Calculated properties

At the DFT-r2SCAN level, Mg2AgAl2 in C2/m shows a rigidity modulus of 23.7 GPa, a Young's modulus (Y) of 63.4 GPa, a Poisson's ratio σ of 0.34, a ρ of 3.78 g/cm³, an incompressibility K of 62.6 GPa and a universal anisotropy index A^U of 4.2.
According to DFT-r2SCAN, the beryllium manganese oxide BeMnO3 in R-3c has a rigidity modulus of 152 GPa and a Young's modulus (Y) of 378 GPa.
According to DFT-r2SCAN, indium vanadate (InVO4) in Cmcm has a rigidity modulus of 45.2 GPa, a Young's modulus (Y) of 116 GPa, a Poisson's ratio σ of 0.28, a ρ of 4.69 g/cm³, an incompressibility K of 80.8 GPa and a universal anisotropy index A^U of 0.44. Measurements on it find a bulk modulus of 69 GPa (CrVO4-type). Measurements on InVO4 (phase not stated) find a density of 4.61 g/cm³ (crystalline phase).
At the DFT-r2SCAN level, potassium beryllium fluoroborate (KBe2(BO3)F2) in R32 shows a rigidity modulus of 40.7 GPa, a Young's modulus (Y) of 97.5 GPa, a Poisson's ratio σ of 0.20, a ρ of 2.44 g/cm³, an incompressibility K of 27.8 GPa and a universal anisotropy index A^U of 6.3. In experiments on it, the density is 2.4 g/cm³ (single crystal) and the bulk modulus is 32 GPa (synchrotron powder XRD to 9.7 GPa).
At the r²SCAN+U+rVV10 level, chromium(III) oxychloride (CrOCl) in Pmmn shows a rigidity modulus of 36 GPa and a Young's modulus (Y) of 87 GPa.
According to r²SCAN+rVV10, Cu2HfSe3 in P21/m has a rigidity modulus of 18.6 GPa, a Young's modulus (Y) of 47.0 GPa, a Poisson's ratio σ of 0.27, a ρ of 7.00 g/cm³, an incompressibility K of 25.9 GPa and a universal anisotropy index A^U of 4.5.
At the DFT-r2SCAN level, CaYRhPd in P4mm shows a rigidity modulus of 31.4 GPa, a Young's modulus (Y) of 83.0 GPa, a Poisson's ratio σ of 0.32, a ρ of 6.77 g/cm³, an incompressibility K of 78.2 GPa and a universal anisotropy index A^U of 0.11.
At the DFT-r2SCAN level, Cu3K2O12Se4 in P-1 shows a rigidity modulus of 10 GPa and a Young's modulus (Y) of 27 GPa.
According to r²SCAN+rVV10, the radium barium gold antimonide Ra2Ba4Au3Sb3 in P-3m1 has a rigidity modulus of 19 GPa and a Young's modulus (Y) of 48 GPa.
According to DFT-r2SCAN, Zr3NbFe4 in P4/mmm has a rigidity modulus of 54.7 GPa, a Young's modulus (Y) of 146 GPa, a Poisson's ratio σ of 0.33, a ρ of 7.78 g/cm³, an incompressibility K of 144 GPa and a universal anisotropy index A^U of 0.97.
At the r²SCAN+rVV10 level, gold diantimonide (AuSb2) in P-3m1 shows a rigidity modulus of 24.6 GPa, a Young's modulus (Y) of 66.5 GPa, a Poisson's ratio σ of 0.35, a ρ of 9.96 g/cm³, an incompressibility K of 74.8 GPa and a universal anisotropy index A^U of 3.8. Experimentally, AuSb2 (aurostibite, pyrite type, Pa-3) has a density of 9.98 g/cm³ (synthetic material).
At the DFT-r2SCAN level, Ba3Cu2O4Cl2 in Pmma shows a rigidity modulus of 28.5 GPa, a Young's modulus (Y) of 73.8 GPa, a Poisson's ratio σ of 0.29, a ρ of 5.35 g/cm³, an incompressibility K of 58.6 GPa and a universal anisotropy index A^U of 0.85. Experimentally, it has a density of 5.38 g/cm³ (single crystal, 293 K, X-ray density, single-crystal X-ray diffraction).
According to DFT-r2SCAN, the barium titanium copper arsenide BaTiCuAs2 in I-4m2 has a rigidity modulus of 33.1 GPa, a Young's modulus (Y) of 84.2 GPa, a Poisson's ratio σ of 0.27, a ρ of 5.86 g/cm³, an incompressibility K of 61.5 GPa and a universal anisotropy index A^U of 0.17.
According to DFT-r2SCAN, GeSiSb2As2 in P3m1 has a rigidity modulus of 13 GPa and a Young's modulus (Y) of 32 GPa.
At the DFT-r2SCAN level, the Sc-Os-Ga compound ScOs2Ga in Fm-3m shows a rigidity modulus of 74 GPa and a Young's modulus (Y) of 199 GPa.
According to DFT-r2SCAN, Sm2OS2 in P21/c has a rigidity modulus of 43 GPa and a Young's modulus (Y) of 112 GPa.
At the DFT-r2SCAN level, K3O2S2V in P21/c shows a rigidity modulus of 11.9 GPa, a Young's modulus (Y) of 30.2 GPa, a Poisson's ratio σ of 0.27, a ρ of 2.31 g/cm³, an incompressibility K of 21.7 GPa and a universal anisotropy index A^U of 0.50.
According to DFT-r2SCAN, the Fe-Pd compound Fe5Pd7 in C2/m has a rigidity modulus of 55.1 GPa, a Young's modulus (Y) of 150 GPa, a Poisson's ratio σ of 0.36, a ρ of 10.1 g/cm³, an incompressibility K of 175 GPa and a universal anisotropy index A^U of 1.8.
According to DFT-r2SCAN, the palladium tin antimonide Pd6SnSb in P4/mmm has a rigidity modulus of 53.1 GPa, a Young's modulus (Y) of 144 GPa, a Poisson's ratio σ of 0.35, a ρ of 11.3 g/cm³, an incompressibility K of 162 GPa and a universal anisotropy index A^U of 0.15.
At the DFT-r2SCAN level, the ruthenium zirconium silicide Ru2ZrSi in Fm-3m shows a rigidity modulus of 113 GPa and a Young's modulus (Y) of 293 GPa.
According to DFT-r2SCAN, ReN in Pm-3m has a rigidity modulus of 199 GPa and a Young's modulus (Y) of 511 GPa.
According to r²SCAN+rVV10, AtCdSb in P21/m has a rigidity modulus of 9.5 GPa, a Young's modulus (Y) of 23.3 GPa, a Poisson's ratio σ of 0.23, a ρ of 6.30 g/cm³, an incompressibility K of 12.2 GPa and a universal anisotropy index A^U of 2.1.
According to r²SCAN+rVV10, Sn2TeSe in Pmc21 has a rigidity modulus of 17.9 GPa, a Young's modulus (Y) of 44.2 GPa, a Poisson's ratio σ of 0.24, a ρ of 6.17 g/cm³, an incompressibility K of 26.8 GPa and a universal anisotropy index A^U of 1.7.
At the DFT-r2SCAN level, C2GeInZr4 in P-6m2 shows a rigidity modulus of 91.1 GPa, a Young's modulus (Y) of 224 GPa, a Poisson's ratio σ of 0.23, a ρ of 6.84 g/cm³, an incompressibility K of 138 GPa and a universal anisotropy index A^U of 0.00.